Calculated properties

Crystal & Symmetry & Case & Theory & Remark & Result & measured \\
\hline
WSb$_{2}$O$_{6}$ & P2$_{1}$ & - & HSE06 & - & calculated band-gap energy 2.7 eV & WSb2O6 (P-1): band gap 2.38 eV (nanostructure, UV-vis absorption edge of a suspension) \\
ZnV$_{4}$(PO$_{4}$)$_{6}$ & P-1 & - & r2SCAN+U & - & E$_{form}$ -2.4 eV atom⁻¹ & - \\
Ba$_{2}$Ir$_{3}$O$_{9}$ & I23 & - & r2SCAN & - & a-axis length 9.452 Å & - \\
V10Si6N & P-31m & - & r2SCAN & - & avg. Bader charge (V) 0.92 e; avg. Bader charge (Si) -1.25 e; avg. Bader charge (N) -1.68 e & - \\
ordered Mg$_{0.25}$Zn$_{0.75}$S & I-42m & Zn vacancy, Wyckoff position 4d (0, 0.5, 0.25), growth conditions most favorable for the defect & r2SCAN with HSE06 band edges & - & formation energy ΔE$_{f}$ with the Fermi level at the center of the bandgap 1.49 eV & - \\
Hf$_{2}$V$_{2}$C$_{3}$ & C2/m & - & r2SCAN & doubtful: it includes the strain energy of another functional's geometry & E$_{form}$ -0.9 eV atom⁻¹ & - \\
ZrRu4Ga3 & R-3m & - & r2SCAN & - & ε$_{2}$^inter(3 eV) 14; ε$_{2}$^inter(5 eV) 11 & - \\
(100)-oriented YAgSn$_{2}$Se$_{4}$ surface & P2/m & terminated by half a layer of YSn over 2 Se & r2SCAN+rVV10 & - & azimuthally averaged tensile surface stress -0.2 N/m & - \\
Ba2AgO3 & Immm & - & derived from the RPA on the volume (on r2SCAN's orbitals) & - & density (RPA) 6.58 g/cm3 & - \\
LiAc$_{2}$MoO$_{6}$ & P2$_{1}$/c & - & HSE06 & - & largest sphere-integrated Mo moment magnitude 0.50 Bohr magnetons & - \\
CuMnSbO$_{6}$ & P4$_{2}$nm & - & r2SCAN+U & - & net magnetic moment μ 0.0 μB/atom & - \\
AgMgTe$_{2}$ & Amm2 & - & r2SCAN+rVV10 & - & ε$_{2}$^inter(3 eV) 2.5; ε$_{2}$^inter(5 eV) 11 & - \\
indium monofluoride & Pnma & - & r2SCAN+rVV10 & - & average Bader volume of In 24.1 Å³; average Bader volume of F 13.7 Å³ & - \\
(20-1)-oriented Bi$_{3}$S$_{4}$ surface & C2/m & terminated by BiS over S & r2SCAN+rVV10 & - & surface energy σ 0.3 J m⁻² & - \\
Ra3Sr2CaSe3Te3 & Cm & - & r2SCAN & - & volume 38 Å³ per atom & - \\
AuNi$_{2}$In$_{2}$ & I4mm & - & r2SCAN & - & theoretical density 10.66 g/cm3; average nearest-neighbor distance ⟨d$_{NN}$⟩ 2.647 Å; a-axis length 3.070 Å; c-axis lattice parameter 17.97 Å; average nearest-neighbor distance at the 9-coordinate Ni site 2.579 Å & - \\
Cs$_{3}$BaBiZrTe$_{3}$ & P2$_{1}$/c & - & r2SCAN & - & calculated band-gap energy 1.8 eV & - \\
GdOF & R-3m & at 300 K & r2SCAN & - & median free path of the heat carriers 24 nm; κ-weighted median phonon speed 2.7 km/s; median lifetime of heat-carrying phonons 8.9 ps & - \\
Sc$_{3}$Co$_{2}$Ni$_{7}$ & R-3m & - & r2SCAN & - & volume 13 Å³ per atom & - \\
Be$_{2}$Ge$_{2}$As$_{3}$P & C2 & Cd atom occupying a Ge lattice site & the study of a defect (r2SCAN, against HSE06's band edges) & - & formation energy of the defect with the Fermi level at mid-gap, under growth conditions that favour it 1.35 eV; formation energy of the defect on its preferred site (Fermi level at midgap, most favourable chemical potentials) 1.35 eV & - \\
MgHg$_{5}$S$_{6}$ & R32 & using the MgHg$_{5}$Se$_{6}$ cell parameters & TASK & - & calculated band-gap energy 0.6 eV & - \\
Ba$_{3}$PtPd$_{8}$ & R-3m & using the Ca$_{3}$PtPd$_{8}$ cell parameters & r2SCAN & - & stiffness matrix element C33 238.0 GPa; stiffness matrix element C44 48.47 GPa; Voigt-Reuss-Hill Poisson ratio ν$_{VRH}$ 0.371; longitudinal acoustic velocity (polycrystalline average) 4.547 km/s; polycrystalline shear wave velocity 2.061 km/s; Debye temperature from elastic constants 262.7 K & - \\
MgPbSeS & I4$_{1}$md & - & TASK & - & calculated minimum direct band gap 2.264 eV & - \\
InSn$_{5}$Se$_{6}$ & C2/m & - & r2SCAN+rVV10 & - & DOS at the Fermi level 0.27 per eV per atom & - \\